We ran DFT-r2SCAN on CaHf4(PO4)6 [R-3] and found that its vibrational entropy (50 K) is 56 J/(mol K), its vibrational entropy (100 K) is 178 J/(mol K), its vibrational entropy (200 K) is 420 J/(mol K), its vibrational entropy (298 K) is 626 J/(mol K), its vibrational entropy (600 K) is 1096 J/(mol K) and its vibrational entropy (1000 K) is 1498 J/(mol K). When Zn4SeS3 [R3m] is calculated with DFT-r2SCAN, the vibrational entropy (50 K) is 26.4 J/(mol K), the vibrational entropy (100 K) is 80.8 J/(mol K), the vibrational entropy (200 K) is 177.6 J/(mol K), the vibrational entropy (298 K) is 247.2 J/(mol K), the vibrational entropy (600 K) is 380.0 J/(mol K) and the vibrational entropy (1000 K) is 480.8 J/(mol K). We ran DFT-r2SCAN on MgTiIn2 [P4/mmm] and found that its vibrational entropy (50 K) is 14.0 J/(mol K), its vibrational entropy (100 K) is 48.0 J/(mol K), its vibrational entropy (200 K) is 103.2 J/(mol K), its vibrational entropy (298 K) is 140.0 J/(mol K), its vibrational entropy (600 K) is 208.0 J/(mol K) and its vibrational entropy (1000 K) is 258.4 J/(mol K). When YAg2InO4 [P-3m1] is calculated with DFT-r2SCAN, the vibrational entropy (50 K) is 32.0 J/(mol K), the vibrational entropy (100 K) is 77.6 J/(mol K), the vibrational entropy (200 K) is 155.2 J/(mol K), the vibrational entropy (298 K) is 216.0 J/(mol K), the vibrational entropy (600 K) is 341.6 J/(mol K) and the vibrational entropy (1000 K) is 440.0 J/(mol K). When Ca3YAs3 [P213] is calculated with DFT-r2SCAN, the vibrational entropy (50 K) is 23.1 J/(mol K), the vibrational entropy (100 K) is 81.9 J/(mol K), the vibrational entropy (200 K) is 179.2 J/(mol K), the vibrational entropy (298 K) is 243.6 J/(mol K), the vibrational entropy (600 K) is 362.6 J/(mol K) and the vibrational entropy (1000 K) is 451.5 J/(mol K). When SrSnB2S6 [R-3] is calculated with DFT-r2SCAN, the vibrational entropy (50 K) is 37 J/(mol K), the vibrational entropy (100 K) is 99 J/(mol K), the vibrational entropy (200 K) is 203 J/(mol K), the vibrational entropy (298 K) is 279 J/(mol K), the vibrational entropy (600 K) is 433 J/(mol K) and the vibrational entropy (1000 K) is 555 J/(mol K). We ran r2SCAN+U on Ca4Ti4O11 [P1] and found that its vibrational entropy (50 K) is 15 J/(mol K), its vibrational entropy (100 K) is 76 J/(mol K), its vibrational entropy (200 K) is 232 J/(mol K), its vibrational entropy (298 K) is 369 J/(mol K), its vibrational entropy (600 K) is 659 J/(mol K) and its vibrational entropy (1000 K) is 891 J/(mol K). When Al2(Se2O5)(SeO3)2 [Pc] is calculated with DFT-r2SCAN, the vibrational entropy (50 K) is 20 J/(mol K), the vibrational entropy (100 K) is 76 J/(mol K), the vibrational entropy (200 K) is 197 J/(mol K), the vibrational entropy (298 K) is 306 J/(mol K), the vibrational entropy (600 K) is 549 J/(mol K) and the vibrational entropy (1000 K) is 751 J/(mol K). We ran DFT-r2SCAN on Ba2CuIrO6 [I4/m] and found that its vibrational entropy (50 K) is 22 J/(mol K), its vibrational entropy (100 K) is 75 J/(mol K), its vibrational entropy (200 K) is 174 J/(mol K), its vibrational entropy (298 K) is 251 J/(mol K), its vibrational entropy (600 K) is 409 J/(mol K) and its vibrational entropy (1000 K) is 532 J/(mol K). When NaSrRhH6 [F-43m] is calculated with DFT-r2SCAN, the vibrational entropy (50 K) is 13.5 J/(mol K), the vibrational entropy (100 K) is 43.2 J/(mol K), the vibrational entropy (200 K) is 93.6 J/(mol K), the vibrational entropy (298 K) is 132.3 J/(mol K), the vibrational entropy (600 K) is 228.6 J/(mol K) and the vibrational entropy (1000 K) is 320.4 J/(mol K). When AgBi2RuO8 [Cmmm] is calculated with DFT-r2SCAN, the vibrational entropy (50 K) is 24 J/(mol K), the vibrational entropy (100 K) is 78 J/(mol K), the vibrational entropy (200 K) is 187 J/(mol K), the vibrational entropy (298 K) is 277 J/(mol K), the vibrational entropy (600 K) is 464 J/(mol K) and the vibrational entropy (1000 K) is 612 J/(mol K). When MnGeO4 [Cmmm] is calculated with r2SCAN+U, the vibrational entropy (50 K) is 1.2 J/(mol K), the vibrational entropy (100 K) is 11.4 J/(mol K), the vibrational entropy (200 K) is 45.0 J/(mol K), the vibrational entropy (298 K) is 79.8 J/(mol K), the vibrational entropy (600 K) is 163.8 J/(mol K) and the vibrational entropy (1000 K) is 235.2 J/(mol K). We ran DFT-r2SCAN on WCo3 [Pmmn] and found that its vibrational entropy (50 K) is 6.4 J/(mol K), its vibrational entropy (100 K) is 30.0 J/(mol K), its vibrational entropy (200 K) is 78.4 J/(mol K), its vibrational entropy (298 K) is 113.6 J/(mol K), its vibrational entropy (600 K) is 180.4 J/(mol K) and its vibrational entropy (1000 K) is 230.4 J/(mol K). When RbGd3F10 [P63mc] is calculated with DFT-r2SCAN, the vibrational entropy (50 K) is 38 J/(mol K), the vibrational entropy (100 K) is 119 J/(mol K), the vibrational entropy (200 K) is 274 J/(mol K), the vibrational entropy (298 K) is 391 J/(mol K), the vibrational entropy (600 K) is 620 J/(mol K) and the vibrational entropy (1000 K) is 795 J/(mol K). When SnBr2 [P63/m] is calculated with r2SCAN+rVV10, the vibrational entropy (50 K) is 34.5 J/(mol K), the vibrational entropy (100 K) is 73.2 J/(mol K), the vibrational entropy (200 K) is 120.9 J/(mol K), the vibrational entropy (298 K) is 150.0 J/(mol K), the vibrational entropy (600 K) is 201.9 J/(mol K) and the vibrational entropy (1000 K) is 240.0 J/(mol K). Measurements on SnBr2 (Pnma) find a standard entropy of 153 J/(mol K) (298.15 K). We ran DFT-r2SCAN on Sr2(SeO4)F2 [C2/c] and found that its vibrational entropy (50 K) is 19.8 J/(mol K), its vibrational entropy (100 K) is 65.7 J/(mol K), its vibrational entropy (200 K) is 152.1 J/(mol K), its vibrational entropy (298 K) is 218.7 J/(mol K), its vibrational entropy (600 K) is 356.4 J/(mol K) and its vibrational entropy (1000 K) is 465.3 J/(mol K). When U4Re7Si6 [Im-3m] is calculated with DFT-r2SCAN, the vibrational entropy (50 K) is 46 J/(mol K), the vibrational entropy (100 K) is 163 J/(mol K), the vibrational entropy (200 K) is 369 J/(mol K), the vibrational entropy (298 K) is 515 J/(mol K), the vibrational entropy (600 K) is 796 J/(mol K) and the vibrational entropy (1000 K) is 1010 J/(mol K). When Cu3(OH)2F4 [P21/c] is calculated with DFT-r2SCAN, the vibrational entropy (50 K) is 15 J/(mol K), the vibrational entropy (100 K) is 58 J/(mol K), the vibrational entropy (200 K) is 145 J/(mol K), the vibrational entropy (298 K) is 216 J/(mol K), the vibrational entropy (600 K) is 367 J/(mol K) and the vibrational entropy (1000 K) is 493 J/(mol K). When rock-salt AgBr is calculated with DFT-r2SCAN, the vibrational entropy (50 K) is 26.2 J/(mol K), the vibrational entropy (100 K) is 54.0 J/(mol K), the vibrational entropy (200 K) is 86.6 J/(mol K), the vibrational entropy (298 K) is 106.2 J/(mol K), the vibrational entropy (600 K) is 140.8 J/(mol K) and the vibrational entropy (1000 K) is 166.2 J/(mol K). Experiment gives AgBr (Fm-3m) a standard entropy of 107.1 J/(mol K) (298.15 K, evaluated compilation). We ran DFT-r2SCAN on Pr2Mn2O3Se2 [I4/mmm] and found that its vibrational entropy (50 K) is 33.3 J/(mol K), its vibrational entropy (100 K) is 98.1 J/(mol K), its vibrational entropy (200 K) is 203.4 J/(mol K), its vibrational entropy (298 K) is 279.0 J/(mol K), its vibrational entropy (600 K) is 425.7 J/(mol K) and its vibrational entropy (1000 K) is 537.3 J/(mol K). When EuFe4Al8 [I4/mmm] is calculated with DFT-r2SCAN, the vibrational entropy (50 K) is 13 J/(mol K), the vibrational entropy (100 K) is 72 J/(mol K), the vibrational entropy (200 K) is 211 J/(mol K), the vibrational entropy (298 K) is 318 J/(mol K), the vibrational entropy (600 K) is 532 J/(mol K) and the vibrational entropy (1000 K) is 694 J/(mol K). When C3H4CuN3S [P21/c] is calculated with r2SCAN+rVV10, the vibrational entropy (50 K) is 14 J/(mol K), the vibrational entropy (100 K) is 44 J/(mol K), the vibrational entropy (200 K) is 102 J/(mol K), the vibrational entropy (298 K) is 150 J/(mol K), the vibrational entropy (600 K) is 266 J/(mol K) and the vibrational entropy (1000 K) is 380 J/(mol K). We ran DFT-r2SCAN on Pd3(AsO4)2 [P-1] and found that its vibrational entropy (50 K) is 25 J/(mol K), its vibrational entropy (100 K) is 77 J/(mol K), its vibrational entropy (200 K) is 179 J/(mol K), its vibrational entropy (298 K) is 265 J/(mol K), its vibrational entropy (600 K) is 455 J/(mol K) and its vibrational entropy (1000 K) is 611 J/(mol K). We ran r2SCAN+U on CoAlO3 [R-3] and found that its vibrational entropy (50 K) is 0.5 J/(mol K), its vibrational entropy (100 K) is 5.5 J/(mol K), its vibrational entropy (200 K) is 27.5 J/(mol K), its vibrational entropy (298 K) is 54.0 J/(mol K), its vibrational entropy (600 K) is 122.0 J/(mol K) and its vibrational entropy (1000 K) is 181.0 J/(mol K). We ran r2SCAN+U on MnH2CPO6 [C2/m] and found that its vibrational entropy (50 K) is 13 J/(mol K), its vibrational entropy (100 K) is 46 J/(mol K), its vibrational entropy (200 K) is 111 J/(mol K), its vibrational entropy (298 K) is 165 J/(mol K), its vibrational entropy (600 K) is 294 J/(mol K) and its vibrational entropy (1000 K) is 410 J/(mol K). We ran DFT-r2SCAN on Zn(HSO4)2 [P21/c] and found that its vibrational entropy (50 K) is 20 J/(mol K), its vibrational entropy (100 K) is 62 J/(mol K), its vibrational entropy (200 K) is 143 J/(mol K), its vibrational entropy (298 K) is 209 J/(mol K), its vibrational entropy (600 K) is 367 J/(mol K) and its vibrational entropy (1000 K) is 506 J/(mol K). We ran DFT-r2SCAN on Li2ZnCl4 [Pnma] and found that its vibrational entropy (50 K) is 25.9 J/(mol K), its vibrational entropy (100 K) is 79.1 J/(mol K), its vibrational entropy (200 K) is 168.7 J/(mol K), its vibrational entropy (298 K) is 231.0 J/(mol K), its vibrational entropy (600 K) is 348.6 J/(mol K) and its vibrational entropy (1000 K) is 436.8 J/(mol K). We ran DFT-r2SCAN on beta-B2O3 [Cmc21] and found that its vibrational entropy (50 K) is 0.5 J/(mol K), its vibrational entropy (100 K) is 3.0 J/(mol K), its vibrational entropy (200 K) is 16.5 J/(mol K), its vibrational entropy (298 K) is 33.5 J/(mol K), its vibrational entropy (600 K) is 87.5 J/(mol K) and its vibrational entropy (1000 K) is 141.0 J/(mol K). Measurements on B2O3 (phase not stated) find a standard entropy of 53.97 J/(mol K) (298.15 K). When K3Fe2O4 [Fdd2] is calculated with r2SCAN+U, the vibrational entropy (50 K) is 19.8 J/(mol K), the vibrational entropy (100 K) is 71.1 J/(mol K), the vibrational entropy (200 K) is 166.5 J/(mol K), the vibrational entropy (298 K) is 238.5 J/(mol K), the vibrational entropy (600 K) is 382.5 J/(mol K) and the vibrational entropy (1000 K) is 494.1 J/(mol K). We ran DFT-r2SCAN on MgHgSi2As4 [I-4] and found that its vibrational entropy (50 K) is 38.4 J/(mol K), its vibrational entropy (100 K) is 95.2 J/(mol K), its vibrational entropy (200 K) is 189.6 J/(mol K), its vibrational entropy (298 K) is 257.6 J/(mol K), its vibrational entropy (600 K) is 389.6 J/(mol K) and its vibrational entropy (1000 K) is 489.6 J/(mol K). When NaCl-type SnAs is calculated with DFT-r2SCAN, the vibrational entropy (50 K) is 12.0 J/(mol K), the vibrational entropy (100 K) is 34.8 J/(mol K), the vibrational entropy (200 K) is 65.6 J/(mol K), the vibrational entropy (298 K) is 84.8 J/(mol K), the vibrational entropy (600 K) is 119.2 J/(mol K) and the vibrational entropy (1000 K) is 144.6 J/(mol K). We ran r2SCAN+rVV10 on Mg2TeSe [I-42d] and found that its vibrational entropy (50 K) is 21.2 J/(mol K), its vibrational entropy (100 K) is 52.8 J/(mol K), its vibrational entropy (200 K) is 104.0 J/(mol K), its vibrational entropy (298 K) is 139.6 J/(mol K), its vibrational entropy (600 K) is 206.8 J/(mol K) and its vibrational entropy (1000 K) is 257.2 J/(mol K).